Calculated properties

Task: estimate the rigid-ion Morse (force field) result for Mn2ZrTiO6 (R3) (biaxially strained by +1.2% in the (0001) plane) (remark: not the ground state).
Answer: volume 11.9 Å³ per atom

Q: What does PET-OMAD-S (machine-learned potential) give for tetragonal TlInSe2?
A: The formation energy is -0.49 eV per atom.

Q: What does r2SCAN meta-GGA give for bcc V (+1% uniaxial strain parallel to [001])?
A: The density of states within about 0.2 eV of the Fermi level is 1.666 states/eV per atom, the mean Fermi velocity is 4.120 10⁵ m/s, the Drude plasma energy (mean over directions) is 8.188 eV, the Drude plasma energy (in the basal plane) is 8.218 eV, the Drude plasma energy (along c) is 8.128 eV and the resistivity times mean free path, ρλ (mean over directions) is 3.519 10⁻¹⁶ Ω m².
Experimentally, unstrained V (Im-3m) has a plasma energy of 5.29 eV (from infrared Drude fit, optical), a plasma energy of 5.16 eV (Drude fit by eye to infrared optical constants) and a plasma energy of 4.92 eV (from infrared Drude fit, optical).

Q: What does revPBE give for face-centered cubic Al (+0.5% uniaxial strain parallel to [110])?
A: The density of states within about 0.2 eV of the Fermi level is 0.386 states/eV per atom, the mean Fermi velocity is 14.93 10⁵ m/s, the Drude plasma energy (mean over directions) is 12.42 eV, the resistivity times mean free path, ρλ (mean over directions) is 5.043 10⁻¹⁶ Ω m², the energy relative to the unstrained cell is 0.253 meV/atom and the uniaxial stress, positive in tension is 0.747 GPa.
As measured, unstrained Al (Fm-3m) has a plasma energy of 14.76 eV (Drude parameter) and a product of resistivity and mean free path of 7.6 10⁻¹⁶ Ω m² (single crystal, by Fuchs' model, residual resistivity against thickness).

Q: What does DFT (PBE) give for SrI2 (Pnma)?
A: The formation energy is -1.72 eV per atom.
Measurements on SrI2 (Pbca) find a formation enthalpy of -558.1 kJ/mol (298 K).

Task: estimate the DFT (PBEsol) result for the (11-20) surface of InScZnO4 (R3m) (8.5 Å film).
Answer: surface energy 1.12 J/m²

Task: estimate the anisotropic Eliashberg theory in PBEsol result for CaLaAl2Si2 (P-6m2).
Answer: superconducting temperature by anisotropic Eliashberg theory 4.5 K

Task: estimate the HSE06 hybrid DFT result for LiTlSnTe2 (P4/nmm).
Answer: theoretical band gap 0.88 eV

Q: What does HSE06 hybrid DFT give for BeB2O4 (P-1)?
A: The volume is 7.0 Å³ per atom.

Task: estimate the r2SCAN0 result for Cs2NaErF6 (Fm-3m) (remark: 4f levels left out).
Answer: theoretical band gap 10.66 eV

Task: estimate the HSE06 hybrid DFT result for SrV2F12 (P-4m2).
Answer: theoretical band gap 4.83 eV

Q: What does SCAN give for 4H-SiC (biaxially strained by +1.5% in the (0001) plane)?
A: The mean electron effective mass is 0.34 electron masses.
In the lab, unstrained SiC (4H, P63mc) shows an electron mass of 0.36 m_e (300 K).

Q: What does HSE06 hybrid DFT give for LiCuGa2Te4 (I-4)?
A: The theoretical least direct gap is 1.81 eV and the density is 5.22 g/cm³.

Task: estimate the r2SCAN meta-GGA result for Ni3VTe4 (P-43m).
Answer: largest atomic moment 1.01 μB, magnetisation 0.15 T, size of the spin polarisation at Fermi level 18 % and lead of parallel spins over the best other order 12 meV per magnetic atom

Task: estimate the DFT (PBE) result for Pu2MgB2 (P-3m1).
Answer: volume 16.4 Å³ per atom

Q: What does r2SCAN+U give for La3DyFe4O12 (Pm) (remark: 4f levels left out)?
A: The theoretical least direct gap is 2.68 eV.